First-principles data

Within PET-OMAD-S+D3(BJ) (machine-learned potential), ZnSiN2 (P3m1) (remark: doubtful) is found to have a directionally averaged lattice thermal conductivity κ_L at 300 K of 59.59 W m-1 K-1, a lattice thermal conductivity perpendicular to the c axis at 300 K of 66.22 W m-1 K-1, a c-axis κ_lat at 300 K of 46.33 W m-1 K-1 and a direction-averaged lattice contribution to the thermal conductivity at 300 K with every element isotopically pure of 69.05 W m-1 K-1.
3C-GaP (under biaxial strain of +0.8% in the (001) plane) was studied in GGA-PBEsol, where its directionally averaged lattice thermal conductivity κ_L at 300 K equals 101.1 W m-1 K-1, its lattice thermal conductivity perpendicular to the c axis at 300 K equals 101.9 W m-1 K-1, its c-axis κ_lat at 300 K equals 99.52 W m-1 K-1 and its direction-averaged lattice contribution to the thermal conductivity at 300 K with every element isotopically pure equals 112.1 W m-1 K-1. Experimentally, GaP (F-43m) has a thermal conductivity of 110 W/(m K) (298 K, undoped). Experimentally, unstrained GaP (F-43m) has a thermal conductivity of 75.2 W/(m K) (300 K) and a thermal conductivity of 110 W/(m K) (300 K).
Cd4S3Se (P-43m) was studied in PET-OMat-S (machine-learned potential), where its directionally averaged lattice thermal conductivity κ_L at 300 K equals 11.03 W m-1 K-1 and its direction-averaged lattice contribution to the thermal conductivity at 300 K with every element isotopically pure equals 11.35 W m-1 K-1.
Within PET-OMAD-S (machine-learned potential), cubic Li2S (at 6 gigapascals) is found to have a directionally averaged lattice thermal conductivity κ_L at 300 K of 25.93 W m-1 K-1 and a direction-averaged lattice contribution to the thermal conductivity at 300 K with every element isotopically pure of 27.39 W m-1 K-1.
Within PET-OMat-S (machine-learned potential), chalcopyrite-type LiPN2 is found to have a directionally averaged lattice thermal conductivity κ_L at 300 K of 34.00 W m-1 K-1, a lattice thermal conductivity perpendicular to the c axis at 300 K of 33.55 W m-1 K-1, a c-axis κ_lat at 300 K of 34.90 W m-1 K-1 and a direction-averaged lattice contribution to the thermal conductivity at 300 K with every element isotopically pure of 35.38 W m-1 K-1.
Within PET-OMat-S (machine-learned potential), lonsdaleite Si (at 8 gigapascals) is found to have a directionally averaged lattice thermal conductivity κ_L at 300 K of 112.5 W m-1 K-1, a lattice thermal conductivity perpendicular to the c axis at 300 K of 113.8 W m-1 K-1, a c-axis κ_lat at 300 K of 109.8 W m-1 K-1 and a direction-averaged lattice contribution to the thermal conductivity at 300 K with every element isotopically pure of 120.3 W m-1 K-1. Measurements on Si (Fd-3m) at ambient pressure find a thermal conductivity of 150 W/(m K) (bulk).
rock-salt SrTe (Fm-3m) ([001] axis strained uniaxially by -2%) was studied in PET-MAD-S 1.6+D3(BJ) (machine-learned potential), where its directionally averaged lattice thermal conductivity κ_L at 300 K equals 11.61 W m-1 K-1, its lattice thermal conductivity perpendicular to the c axis at 300 K equals 10.47 W m-1 K-1, its c-axis κ_lat at 300 K equals 13.88 W m-1 K-1 and its direction-averaged lattice contribution to the thermal conductivity at 300 K with every element isotopically pure equals 11.97 W m-1 K-1.
Within GGA-PBEsol, LiF (Fm-3m) (-0.5% biaxial strain in the (111) plane) is found to have a directionally averaged lattice thermal conductivity κ_L at 300 K of 15.34 W m-1 K-1, a lattice thermal conductivity perpendicular to the c axis at 300 K of 15.35 W m-1 K-1, a c-axis κ_lat at 300 K of 15.31 W m-1 K-1 and a direction-averaged lattice contribution to the thermal conductivity at 300 K with every element isotopically pure of 15.44 W m-1 K-1. In experiments on LiF (Fm-3m), the thermal conductivity is 10.4 W/(m K) (single crystal, 309 K, air grown). In experiments on unstrained LiF (cubic, Fm-3m), the thermal conductivity is 11.3 W/(m K).
Within PET-OMAD-S+D3(BJ) (machine-learned potential), GaAl2As3 (I-4m2) is found to have a directionally averaged lattice thermal conductivity κ_L at 300 K of 33.46 W m-1 K-1, a lattice thermal conductivity perpendicular to the c axis at 300 K of 36.38 W m-1 K-1 and a direction-averaged lattice contribution to the thermal conductivity at 300 K with every element isotopically pure of 33.75 W m-1 K-1.
zinc-blende AlAs (F-43m) was studied in GGA-PBEsol, where its directionally averaged lattice thermal conductivity κ_L at 300 K equals 72.71 W m-1 K-1 and its direction-averaged lattice contribution to the thermal conductivity at 300 K with every element isotopically pure equals 72.71 W m-1 K-1. As measured, AlAs (F-43m) has a thermal conductivity of 0.91 W/(cm K).
BN (F-43m) (under biaxial strain of +3% in the (001) plane) was studied in PET-OMat-S+D3(BJ) (machine-learned potential), where its directionally averaged lattice thermal conductivity κ_L at 300 K equals 615.1 W m-1 K-1, its lattice thermal conductivity perpendicular to the c axis at 300 K equals 612.2 W m-1 K-1, its c-axis κ_lat at 300 K equals 620.8 W m-1 K-1 and its direction-averaged lattice contribution to the thermal conductivity at 300 K with every element isotopically pure equals 1269 W m-1 K-1. Measurements on unstrained BN (cubic, F-43m) find a thermal conductivity of 748 W/(m K) (300 K) and a thermal conductivity of 6 W/(cm K) (300 K). Measurements on unstrained BN (zincblende, F-43m) find a thermal conductivity of 7.6 W/(cm K) (298 K).
Within PET-MAD-S 1.6 (machine-learned potential), rocksaline MgMoN2 (under biaxial strain of +1% in the (0001) plane) is found to have a directionally averaged lattice thermal conductivity κ_L at 300 K of 44.33 W m-1 K-1, a lattice thermal conductivity perpendicular to the c axis at 300 K of 53.73 W m-1 K-1, a c-axis κ_lat at 300 K of 25.52 W m-1 K-1 and a direction-averaged lattice contribution to the thermal conductivity at 300 K with every element isotopically pure of 54.59 W m-1 K-1.
ZB InP was studied in GGA-PBEsol, where its directionally averaged lattice thermal conductivity κ_L at 300 K equals 62.94 W m-1 K-1 and its direction-averaged lattice contribution to the thermal conductivity at 300 K with every element isotopically pure equals 63.63 W m-1 K-1. In the lab, it shows a thermal conductivity of 70 W/(m K) (zincblende, 298 K).
wurtzite GaN (P63mc) was studied in PET-OMAD-S (machine-learned potential), where its directionally averaged lattice thermal conductivity κ_L at 300 K equals 205.1 W m-1 K-1, its lattice thermal conductivity perpendicular to the c axis at 300 K equals 207.8 W m-1 K-1, its c-axis κ_lat at 300 K equals 199.5 W m-1 K-1 and its direction-averaged lattice contribution to the thermal conductivity at 300 K with every element isotopically pure equals 270.0 W m-1 K-1. Measurements on it find a thermal conductivity of 2 W/(cm K) (approximate), a thermal conductivity of 2 W/(cm K) (single crystal, 1e+18 carriers per cm³, in the basal plane, 298 K, n-type, laser flash) and a thermal conductivity of 2 W/(cm K), or 200 W/(m K) (single crystal, 1e+18 carriers per cm³, along c, 298 K, n-type, laser flash).
Within PET-OMat-S (machine-learned potential), marcasite-type FeSe2 (Pnnm) (-1% uniaxial strain along [001]) is found to have a directionally averaged lattice thermal conductivity κ_L at 300 K of 27.36 W m-1 K-1 and a direction-averaged lattice contribution to the thermal conductivity at 300 K with every element isotopically pure of 32.90 W m-1 K-1. Measurements on unstrained FeSe2 (Pnnm) find a thermal conductivity of 7.96 W/(m K) (polycrystal, 99.7% dense, 300 K, less the electrons' part, laser flash).
hexagonal ZnTe (P63mc) ([0001] axis strained uniaxially by +0.8%) was studied in PET-OMAD-S+D3(BJ) (machine-learned potential), where its directionally averaged lattice thermal conductivity κ_L at 300 K equals 17.72 W m-1 K-1, its lattice thermal conductivity perpendicular to the c axis at 300 K equals 16.95 W m-1 K-1, its c-axis κ_lat at 300 K equals 19.25 W m-1 K-1 and its direction-averaged lattice contribution to the thermal conductivity at 300 K with every element isotopically pure equals 18.54 W m-1 K-1. Measurements on unstrained ZnTe (F-43m) find a thermal conductivity of 18 W/(m K) (300 K) and a thermal conductivity of 0.18 W/(cm K) (300 K, lattice part).
Within PET-OMat-S (machine-learned potential), α-B (under biaxial strain of -1% in the (0001) plane) is found to have a directionally averaged lattice thermal conductivity κ_L at 300 K of 132.1 W m-1 K-1, a lattice thermal conductivity perpendicular to the c axis at 300 K of 113.0 W m-1 K-1, a c-axis κ_lat at 300 K of 170.4 W m-1 K-1 and a direction-averaged lattice contribution to the thermal conductivity at 300 K with every element isotopically pure of 158.8 W m-1 K-1. Experiment gives unstrained B (phase not stated) a thermal conductivity of 27 W/(m K) (near room temperature) and a thermal conductivity of 27 W/(m K) (crystalline). Experiment gives unstrained B (rhombohedral, R-3m) a thermal conductivity of 27 W/(m K) (298 K).
GaAlN2 (P4/mmm) was studied in PET-OMat-S (machine-learned potential), where its directionally averaged lattice thermal conductivity κ_L at 300 K equals 18.17 W m-1 K-1, its lattice thermal conductivity perpendicular to the c axis at 300 K equals 19.30 W m-1 K-1, its c-axis κ_lat at 300 K equals 15.92 W m-1 K-1 and its direction-averaged lattice contribution to the thermal conductivity at 300 K with every element isotopically pure equals 18.28 W m-1 K-1.
spinel ZnAl2Se4 was studied in PET-OMat-S+D3(BJ) (machine-learned potential), where its directionally averaged lattice thermal conductivity κ_L at 300 K equals 8.359 W m-1 K-1 and its direction-averaged lattice contribution to the thermal conductivity at 300 K with every element isotopically pure equals 8.605 W m-1 K-1.
Within PET-MAD-S 1.6 (machine-learned potential), layered LiNbO2 (at 4 gigapascals) is found to have a directionally averaged lattice thermal conductivity κ_L at 300 K of 17.92 W m-1 K-1, a lattice thermal conductivity perpendicular to the c axis at 300 K of 23.91 W m-1 K-1, a c-axis κ_lat at 300 K of 5.950 W m-1 K-1 and a direction-averaged lattice contribution to the thermal conductivity at 300 K with every element isotopically pure of 18.07 W m-1 K-1.
Within PET-MAD-S 1.6 (machine-learned potential), LiBGeO4 (I-4) is found to have a directionally averaged lattice thermal conductivity κ_L at 300 K of 19.68 W m-1 K-1, a lattice thermal conductivity perpendicular to the c axis at 300 K of 19.35 W m-1 K-1, a c-axis κ_lat at 300 K of 20.35 W m-1 K-1 and a direction-averaged lattice contribution to the thermal conductivity at 300 K with every element isotopically pure of 20.53 W m-1 K-1.
Within PET-MAD-S 1.6 (machine-learned potential), cubic CdF2 ([001] axis strained uniaxially by -2%) is found to have a directionally averaged lattice thermal conductivity κ_L at 300 K of 5.064 W m-1 K-1, a lattice thermal conductivity perpendicular to the c axis at 300 K of 4.983 W m-1 K-1, a c-axis κ_lat at 300 K of 5.228 W m-1 K-1 and a direction-averaged lattice contribution to the thermal conductivity at 300 K with every element isotopically pure of 5.083 W m-1 K-1. When unstrained CdF2 (Fm-3m) is measured, the thermal conductivity is 4.4 W/(m K) (300 K, steady-state longitudinal heat flow).
Within PET-MAD-S 1.6 (machine-learned potential), GaAl3N4 (R-3m) is found to have a directionally averaged lattice thermal conductivity κ_L at 300 K of 16.36 W m-1 K-1, a lattice thermal conductivity perpendicular to the c axis at 300 K of 19.12 W m-1 K-1, a c-axis κ_lat at 300 K of 10.85 W m-1 K-1 and a direction-averaged lattice contribution to the thermal conductivity at 300 K with every element isotopically pure of 16.43 W m-1 K-1.
zinc-blende BeSe (F-43m) ([111] axis strained uniaxially by -0.75%) was studied in PET-OMAD-S+D3(BJ) (machine-learned potential), where its directionally averaged lattice thermal conductivity κ_L at 300 K equals 122.1 W m-1 K-1, its lattice thermal conductivity perpendicular to the c axis at 300 K equals 121.5 W m-1 K-1, its c-axis κ_lat at 300 K equals 123.5 W m-1 K-1 and its direction-averaged lattice contribution to the thermal conductivity at 300 K with every element isotopically pure equals 261.2 W m-1 K-1.